Simulation summary

Task: estimate the r2SCAN+rVV10 result for monoclinic As2S3(010) on top of cubic BaO(100).
Answer: work of interfacial separation 0.57 J m⁻², shortest interfacial contact distance 1.76 Å and interface dipole Δ 1.76 eV

Q: What does DFT-r2SCAN give for ScTiFe4 (F-43m, cubic)?
A: The average energy of a set of vacancies is 3.04 eV.

Task: estimate the DFT-r2SCAN result for alpha-zinc diphosphide.
Answer: lowest zone-center optical phonon frequency (negative if imaginary) 60.25 cm-1, ⟨ε∞⟩ 9.009 and n_avg (long-wavelength limit, mean over directions) 3.002
Measurements on it find a refractive index of 3.115 (single crystal, at 632.8 nm, along c, 293 K).

Task: estimate the r2SCAN+U shifted to the HSE06 gap result for Co3Mn3Ti2O16 (Cm, monoclinic).
Answer: long-wavelength index of refraction 2.63, high-frequency dielectric constant 6.91, refractive index at 589 nm 2.87, Δn (long-wavelength limit) 0.182, Δn at 589 nm 0.235 and direct absorption edge (α = 1 μm⁻¹) 2.70 eV

Q: What does DD-RSH-CAM give for Li on Zn's site in Zn3TeSe2 (Cc) (site 4a at 0.02 0.24 0.5)?
A: The (0/-1) level relative to the valence band maximum is 0.06 eV and the (0/-1) level's depth below the conduction band minimum is 2.75 eV.

Q: What does DFT-HSE06 give for monoclinic SiP2O7 (P21/c)?
A: The theoretical energy band gap is 8.2 eV.

Q: What does G0W0@r2SCAN give for Cu2ZnSnSe4 (I-42m)?
A: The inelastic lifetime τ of 2 eV electrons in the G0W0 approximation is 12.2 fs, the single-shot GW inelastic MFP of excited electrons at 2 eV is 4.1 nm, the single-shot GW inelastic MFP of excited electrons at 5 eV is 1.6 nm, the τh at 2 eV (G₀W₀) is 4.1 fs and the hot-hole inelastic mean free path λh at 2 eV from one-shot GW is 0.3 nm.

Q: What does DFT-r2SCAN give for K2Ac2RhO7 (R-3c, rhombohedral)?
A: The electric field gradient (EFG) Vzz at actinium nuclei is -33.8 ×10²¹ V/m² and the EFG asymmetry parameter η at the Ac site is 0.05.

Task: estimate the r2SCAN and PBEsol+U result for Nd4MnOSe6 (P63mc, hexagonal).
Answer: high-frequency dielectric constant 9.13, ionic dielectric constant 14.4, index of refraction (n) 3.02, linear birefringence 0.048, optical reflectivity at photon energies below Eg 0.253 and electronic polarizability αe 49.5 Å³ per formula unit

Task: estimate the DFT-r2SCAN result for Ta5W3 (P4/mmm, tetragonal).
Answer: Im ε_inter at ħω = 0.5 eV 47, Im ε_inter at ħω = 0.75 eV 43, Im ε_inter at ħω = 1 eV 29, Im ε_inter at ħω = 1.25 eV 15, Im ε_inter at ħω = 1.5 eV 15 and Im ε_inter at ħω = 2 eV 19

Task: estimate the DFT-r2SCAN result for Au6AlGe (I4/mmm, tetragonal).
Answer: intensity reflection coefficient at 450 nm 58 %, intensity reflection coefficient at 550 nm 66 %, intensity reflection coefficient at 633 nm 68 % and intensity reflection coefficient at 650 nm 68 %

Q: What does DFT-r2SCAN give for a (11-20)-oriented surface of tricadmium silicate (Cd3SiO5) (R3m, rhombohedral) (remark: perhaps lowered by a distortion)?
A: The surface energy σ is 0.9 J m⁻².

Q: What does DFT-r2SCAN give for NdGa6 (P4/nbm, tetragonal) (remark: 4f levels left out)?
A: The theoretical energy band gap is 0.0 eV.

Task: estimate the DFT-r2SCAN result for MgSnO2 (I4mm, tetragonal).
Answer: cell length a 3.813 Å, unit-cell parameter c 9.328 Å, crystal density 4.286 g/cm3, avg. NN distance rNN 2.053 Å and mean bond length at the Mg site for 4-fold coordination 2.018 Å

Q: What does DFT-r2SCAN give for strontium germanate (SrGeO3) (P-1, triclinic)?
A: The Froehlich coupling parameter of the electron polaron is 2.56, the electron-polaron binding energy Eb is 128 meV, the electron-polaron mass m_pol is 0.72 m_0 and the average longitudinal optical (LO) phonon energy is 48 meV.

Q: What does r2SCAN+rVV10 give for Ca3Ag2Br8 (C2/m, monoclinic)?
A: The hole effective mass along b is 4.2 m_0, the effective mass of holes at 4° to the bc-plane normal is 6.0 m_0 and the hole effective mass at 4 degrees from the crystallographic c direction is 10 m_0.